{"compound": "simple cubic BaBiO3", "system": "at 2 GPa", "method": "SCAN", "N(E) within ~0.2 eV of E_F [states/eV per atom]": 0.151}
{"compound": "Sr2AuIn7", "space_group": "P4mm", "method": "r²SCAN", "volume [A^3/atom]": 27.6}
{"compound": "Li1 O4 P1 Sr1", "space_group": "P61", "method": "r²SCAN", "maximum longitudinal piezoelectric coefficient e_33* [C/m²]": 0.26, "maximum longitudinal piezoelectric strain constant [pC/N]": 2.1, "highest piezoelectric d constant for shear deformation [pC/N]": 2.3, "magnitude of the hydrostatic piezoelectric coefficient d_h [pC/N]": 1.6, "piezoelectric voltage constant g_33 maximized over crystal orientation [mV m/N]": 31.1, "max. thickness-mode k² [%]": 0.7}
{"compound": "cubic PbTiO3", "space_group": "Pm-3m", "system": "negative charge carriers (e⁻)", "method": "HSE06 + SOC", "highest power factor normalised by the relaxation time at room temperature [×10¹⁰ W/(m K² s)]": 42, "highest power factor normalised by the relaxation time at 600 K [×10¹⁰ W/(m K² s)]": 82, "highest power factor normalised by the relaxation time at 900 K [×10¹⁰ W/(m K² s)]": 120}
{"compound": "Hf(10-10) slab", "space_group": "P63/mmc", "system": "half a layer of Hf termination above Hf", "method": "r²SCAN", "specific surface energy [J/m²]": 1.98}
{"compound": "CaCr2Se4", "space_group": "P2/m", "system": "Ti substituting for Cr (site 2 of 2), 1 in 8", "method": "GW (G₀W₀@r2SCAN)", "remark": "doubtful", "calculated widest band gap in the vicinity of the Fermi level [eV]": 0.872, "calculated E_LUMO − E_HOMO [eV]": 0.872}
{"compound": "Tl2Rh2SnO6", "space_group": "C2/m", "method": "r²SCAN", "heat of formation [eV atom⁻¹]": -1.10}
{"compound": "ScHfZr2O", "space_group": "P4/mmm", "method": "r²SCAN", "remark": "metallic, and in good metals electrons carry most of the heat", "Pugh's ductility index (B/G)": 1.78, "v_l [km s⁻¹]": 5.29, "speed of sound (transverse waves) [km s⁻¹]": 3.00, "Debye-averaged speed of sound [km s⁻¹]": 3.33, "Debye characteristic temperature [K]": 376, "glass limit of κ_lat [W m⁻¹ K⁻¹]": 0.90}
{"compound": "N4 W1 Zn3", "space_group": "Pmn21", "lab value": "band gap = 4.0 eV (powder, diffuse reflectance)", "method": "HSE06", "calculated VBM–CBM gap [eV]": 3.83}
{"compound": "Zn2 Zr3", "space_group": "C2/m", "method": "r²SCAN", "Zr-4d N(E_F) per eV per Zr atom": 0.82, "Zn-3d N(E_F) per eV per Zn atom": 0.013}
{"compound": "F3 Li1 Zn1", "space_group": "R3c", "method": "r2SCAN shifted to the HSE06 gap", "direct absorption onset at α = 1 μm⁻¹ [eV]": 8.05, "calculated blueshift of the absorption onset from the bandgap [eV]": 1.02, "direct absorption onset at α = 10 μm⁻¹ [eV]": 8.60, "absorption coefficient at 589 nm from direct transitions [per μm]": 0.00, "photovoltaic efficiency limit of a 0.5 μm film from direct optical transitions [%]": 0.0}
{"compound": "rhodochrosite (MnCO3)", "space_group": "R-3c", "lab value": "ordered moment = 5 μB (calcite, for Mn)", "method": "r2SCAN+U", "site-resolved spin magnetic moment of Mn [Bohr magnetons]": 4.31}
{"compound": "ScF3", "space_group": "R-3c", "method": "r²SCAN", "electron DOS mass m_de [m_e]": 8.1, "effective DOS N_c (T = 300 K) [cm^-3]": 5.8e+20, "CB1–CB2 separation [eV]": 0.00, "m_h* [m_e]": 4.9, "hole density-of-states effective mass [m_e]": 17, "effective density of states in the valence band at room temperature [cm^-3]": 1.7e+21}
{"compound": "Br8 Cd2 Pd1 Rb2", "space_group": "C2/m", "method": "r2SCAN+rVV10", "Br 4p orbital occupancy per atom": 5.5, "centroid of the occupied Br 4p PDOS (E_VBM = 0) [eV]": -1.92}
{"compound": "Bi3 Pd12 Pt1", "space_group": "P4/mmm", "method": "r²SCAN", "real dielectric function ε_1(633 nm)": -6.9, "imaginary part of the dielectric function at 633 nm": 33}
{"compound": "O7 S3 Si2 Y4", "space_group": "I41/amd", "method": "HSE06", "high-frequency relative permittivity": 4.56, "refraction index": 2.14, "refractive index anisotropy (Δn)": 0.002, "sub-bandgap reflectance": 0.131, "electronic polarizability volume [Å³ per formula unit]": 30.1}